Calculated properties

[PBEsol] BaPbZr2O6 (Pmm2), -1% biaxial strain in the (001) plane: static dielectric constant = 59.8
[HSE06] RbTlSn2Se6 (P1): calculated band gap = 1.87 eV
[r²SCAN+rVV10] AlSiTe3 (P-31m): density = 4.99 g/cm³, energy above competing phases = -26 meV/atom, cohesive energy = 3.54 eV/atom
[PBEsol] bcc columbium, at 5 GPa: volume = 17.0 Å³ per atom [lab value: Nb (Im-3m) at ambient pressure: volume = 18.56 Å³/atom (diffraction)]
[r²SCAN+U] Mn6V2O11 (P-1): calculated least direct gap = 1.69 eV
[PBE] LiSr2IrO6 (I4/m): formation energy = -1.84 eV per atom
[HSE06] SiP2O7 (silicon diphosphate) (P6_3/m): calculated least direct gap = 8.19 eV
[r²SCAN+rVV10] Ba6N2Po3 (R-3c): density = 6.36 g/cm³, cohesive energy = 4.14 eV/atom
[LDA] ordered Ga0.8Al0.2As(010) (Cm), 4.0 Å film: surface electron affinity = 3.94 eV
[r²SCAN+rVV10] PdAu2O4 (Immm): formation energy = -0.30 eV per atom
[AM05] LuTlSe2 (R-3m): calculated smallest direct gap = 1.901 eV
[LDA] D022 vanadium trialuminide, at 12 GPa: calculated band gap = 0.00 eV
[PBEsol] RuAgCu2 (P3m1): bulk modulus = 185 GPa
[r²SCAN+rVV10] ordered Cs0.5Rb0.5CrCl3 (P2_1): calculated least direct gap = 1.56 eV
[r²SCAN+U] Co2FeTaO6 (R3): volume = 10.7 Å³ per atom
[PBE] Pb6OTe5 (C2/m), +2.4% biaxial strain in the (001) plane: calculated smallest direct gap = 0.585 eV
[HSE06] Ac2O2(NO3)I (P4bm): calculated least direct gap = 3.66 eV
[PET-OMat-S+D3(BJ) (machine-learned potential)] InAl2PAs2 (I-4m2): elastic constant C44 = 44.88 GPa, Poisson's ratio (Hill average) = 0.290, Vickers hardness (empirical estimate) = 5.219 GPa, longitudinal speed of sound in a polycrystal = 5.333 km/s, transverse speed of sound in a polycrystal = 2.901 km/s, elastic Debye temperature = 336.1 K
[PBE+D3(BJ)] AlNbN2Br2 (Pm), 2D form, 1 layer: surface electron affinity = 4.38 eV
[PBE] TaIrCu2 (P4/mmm): volume = 14.3 Å³ per atom
[PBEsol0] GaBP2 (P-4m2), at 4.5 GPa: calculated smallest direct gap = 1.991 eV
[PET-OMat-S (machine-learned potential)] rock-salt SnSe (Fm-3m), +1% biaxial strain in the (001) plane: energy relative to the unstrained cell = 2.100 meV/atom, mean in-plane stress, positive in tension = 1.181 GPa
[r²SCAN+U] Co5Al3O12 (C2/m): calculated band gap = 1.53 eV
[r2SCAN] CaNiSi3 (Cmmm): formation energy = -0.49 eV per atom